When tetragonal InTe in I4/mcm (+0.8% uniaxial strain along [001]) is calculated with hybrid DFT (HSE06), the calculated band gap is 0.36 eV. In the lab, unstrained InTe (tetragonal TlSe-type, I4/mcm) shows a band gap of 0.4 eV (77 K, scanning tunnelling spectroscopy).

We ran hybrid DFT (HSE06) on WOCl4 (tungsten oxytetrachloride) in I4 (-0.5% biaxial strain parallel to (001)) and found that its calculated band gap is 2.56 eV.